Simulation summary

Crystal & Symmetry & Case & lab value & Method & Remark & Result \\
\hline
LaNiPH₂ & P6₃/mmc & - & - & r2SCAN & - & nearest neighbours (Ni–H) 1.55 Å; nearest neighbours (Ni–P) 2.36 Å; nearest neighbours (La–H) 2.43 Å \\
Sc₈RhIn₃ & P6₃mc & - & - & r2SCAN & - & formation energy -0.55 eV per atom \\
cadmium telluride & - & Ca diffusing interstitially, q = +2 & - & HSE06 & this method missed its lab check & migration barrier (in all three dimensions) 1.09 eV \\
InSc4N5 & I4/m & - & - & PET-MAD-S 1.6 (machine-learned potential) & without LO-TO splitting & highest zone-center phonon frequency 548 cm⁻¹ \\
hexagonal lanthanum oxide & - & N dopant on an O site complexed with a Zr dopant on a La site & - & HSE06 & the host may rearrange around N_O–Zr_La(+5); N_O–Zr_La(+5) may not be converged & metastable transition level above valence band (+5/+4) 1.66 eV; metastable transition level below conduction band (+5/+4) 3.65 eV \\
MgHg₃S₂Te₂ & Amm2 & in the unit cell of CdHg₃S₂Te₂ & - & r2SCAN & - & lowest optical phonon at the zone centre (negative if imaginary) 14.03 cm⁻¹ \\
YSc₂Rh₄Al & P4/mmm & - & - & r2SCAN & - & bulk modulus 151 GPa \\
Ti₆ON₂ & P3̄1m & - & - & r2SCAN & - & London penetration depth without defects 77 nm; coherence length without defects in r2SCAN, with any correction for spin-orbit coupling 295 nm; product of λ and the phonons' mean square energy in r2SCAN, with any correction for spin-orbit coupling 579 meV²; logarithmic mean energy of the phonons that couple in r2SCAN, with any correction for spin-orbit coupling 30.0 meV \\
GeSbF₅ & C2/c & - & - & LDA & - & computed band gap 2.53 eV \\
MgTi₂Ni₃ & P4/mmm & - & - & r2SCAN & - & plasma frequency 3.97 eV; rms Fermi velocity 3.08 ×10⁵ m/s; resistivity times mean free path 11.1 ×10⁻¹⁶ Ω m²; lowest plasma frequency 3.95 eV; highest plasma frequency 3.98 eV; resistivity times mean free path along best axis 10.9 ×10⁻¹⁶ Ω m² \\
Ti8Mn3Ag & P4/mmm & - & - & PET-OMat-S (machine-learned potential) & - & lowest optical phonon at the zone centre (negative if imaginary) 31.18 cm⁻¹ \\
Ti₄MnGa₃ & Pmm2 & - & - & r2SCAN & - & density 5.96 g/cm³ \\
karelianite (vanadium sesquioxide) & - & (101̄0)-plane biaxial strain: -3% & - & MACE-MPA-0 (machine-learned potential) & - & lowest optical phonon at the zone centre (negative if imaginary) 170.2 cm⁻¹ \\
MgInGaS₄ & I4̄ & at a temperature of 600 K & - & r2SCAN & - & lattice thermal conductivity (a) 3.5 W/(m K); lattice thermal conductivity (b) 3.5 W/(m K); lattice thermal conductivity (c) 4.1 W/(m K) \\
ReAlSi & I4mm & - & - & r2SCAN & without LO-TO splitting & highest zone-center phonon frequency 482 cm⁻¹ \\
gallium nitride & - & Al dopant on a Ga site complexed with an Al dopant on a Ga site & - & r2SCAN & - & binding energy (positive if they attract) (Al_Ga(0) + Al_Ga(0) → Al_Ga–Al_Ga(0)) 0.00 eV \\
KTaSe₂ & P6₃/mmc & - & - & r2SCAN+rVV10 & - & density 7.04 g/cm³; cohesive energy 4.77 eV/atom \\
Mg3SeS2 & Cc & at 300 K & - & r2SCAN & - & lattice thermal conductivity 13 W/(m K); isotopically pure lattice thermal conductivity 14 W/(m K); lattice thermal conductivity in 100 nm grains 6.9 W/(m K); lattice thermal diffusivity 8.7 mm²/s; isochoric heat capacity 1.55 MJ/(m³ K); heat capacity weighted anharmonic linewidth percent of frequency 0.69 \\
VAl₂ & I4/mmm & - & - & PBEsol+DMFT & not the ground state & largest lasting moment of a d shell in the paramagnet 0.949 μB; largest instantaneous moment of a d shell 2.109 μB; mass enhancement of the quasiparticles 1.910 \\
aluminum nitride & R3m & uniaxial strain ε = +0.8% along [0001] & unstrained AlN (P63mc): volume = 10.43 Å³/atom (diffraction) & PBEsol+D3(BJ) & - & volume 10.4 Å³ per atom \\
C₁₇H₁₆N₂S & P1̄ & - & - & r2SCAN+rVV10 & - & formation energy 0.03 eV per atom \\
Rb₂PuS₃ & C2/m & - & - & r2SCAN+rVV10 shifted to the HSE06 gap & - & refractive index at 589 nm (along b) 2.22; refractive index at 589 nm (nearly perpendicular to the ab plane) 2.22; refractive index at 589 nm (at 6° from a) 2.67 \\
Cs4SnBr6 & R-3c & start: r²SCAN & - & G0W0@r2SCAN & - & least direct gap by G0W0 from r2SCAN 5.56 eV; excess of the least direct gap over the band gap by G0W0 from r2SCAN 0.03 eV \\
TbS2 & P21/c & - & - & the study of doping limits (r2SCAN, against HSE06's band edges) & - & p-type doping limit above the valence-band top -0.23 eV \\